Calculated properties

PBEsol with the coupling to phonons predicts that Li3Au (space group Fm-3m) has a linear specific heat coefficient of 4.98 mJ/(mol K²).

DFT (r2SCAN) gives MgTiNi₂Bi₂ intermetallic (space group P4̄m2, tetragonal) a density of 8.85 g/cc, an energy relative to the most stable decomposition products of 5 meV per atom and a cohesive energy of 3.70 eV/atom.

DFT-PBEsol predicts that sodium pyrosilicate (Na₆Si₂O₇) (space group R3̄, rhombohedral) has a formation enthalpy of -2.2 eV/atom. Experiment gives Na6Si2O7 (phase not stated) a formation enthalpy of -3583 kJ/mol (298 K).

DD-r2SCANH with spin-orbit coupling predicts that Ag7ZrF15 (space group Cm) has a calculated bandgap energy of 1.3 eV.

r2SCAN+rVV10 predicts that elpasolite CLYB has a density of 4.24 g/cc, an energy relative to the most stable decomposition products of -16 meV per atom and a cohesive energy of 3.74 eV/atom. In experiments on Cs2LiYBr6 (elpasolite, Fm-3m), the density is 4.15 g/cm³ (single crystal, Ce-doped).

DFT-PBEsol gives the promethium lutetium oxide PmLuO₃ (space group Cm, monoclinic) (remark: 4f moments left out) a total magnetic moment per atom of 0.0 Bohr magnetons per atom.

DFT (r2SCAN) gives NbMoSeS₂ (space group P1̄, triclinic) a cell volume per atom of 18 A^3/atom.

DFT (r2SCAN) predicts that the titanium indium germanide Ti₂InGe (space group P6₃/mmc, hexagonal) has a formation enthalpy of -0.3 eV/atom.

hybrid DFT (HSE06) predicts that LiAlSiO₄ (space group Pc, monoclinic) has a cell volume per atom of 12 A^3/atom. Experimentally, LiAlSiO4 (Pna21) has a volume of 11.54 Å³/atom (diffraction).

DFT-PBEsol predicts that NaSbSe₂ (space group R3̄m, rhombohedral) has a density of 4.952 g/cc, an average nearest-neighbor distance of 2.907 angstrom, an a of 4.090 angstrom, a c-axis lattice parameter of 21.02 angstrom and a mean bond length between the Sb site and its 6 nearest neighbours of 2.872 angstrom. In the lab, NaSbSe2 (β, NaCl type, high-temperature modification, Fm-3m) shows a density of 4.68 g/cm³ (directly measured, not X-ray density).

DFT-PBEsol predicts that rock-salt lead selenide (biaxial ε∥ = -0.5%, (111) plane) (remark: without LO-TO splitting) has a top zone-centre optical mode of 53 cm^-1. In experiments on unstrained PbSe (NaCl type, Fm-3m), the zone-centre TO phonon is 44 cm⁻¹ (77 K).

DFT (r2SCAN) predicts that FeCoAs2 (space group P21/m) has a max. atomic moment of 1.79 μ_B, a magnetic polarization J of 0.00 T, an abs(P(EF)) of 0.0 % and a FM stabilisation energy against the most favourable competing order of -68 meV per magnetic atom.

DFT-PBE gives molybdenum (Mo) a cell volume per atom of 16 A^3/atom. In the lab, Mo (Im-3m) shows a volume of 15.59 Å³/atom (diffraction).

DFT (r2SCAN) gives the rubidium strontium cadmium oxide Rb₄SrCd₄O₇ (space group C2/c, monoclinic) a total magnetic moment per atom of 0.0 Bohr magnetons per atom.

G0W0 from r2SCAN predicts that PdGeTeO6 (space group P312) (start: r²SCAN) has a r2SCAN+G0W0 band gap of 3.14 eV, a smallest same-spin direct gap from G0W0 on top of r²SCAN of 3.20 eV, a splitting between majority- and minority-spin conduction band minima in r²SCAN-based G0W0 of 0.00 eV and a valence band edge spin splitting (G0W0 on r2SCAN) of 0.00 eV.

hybrid DFT (HSE06) gives the lead bismuth sulfide PbBi₂S₄ (space group R3̄m, rhombohedral) a calculated smallest direct band-gap energy Eg,dir of 1.34 eV and a calculated band-gap energy (incl. SOC) of 0.72 eV.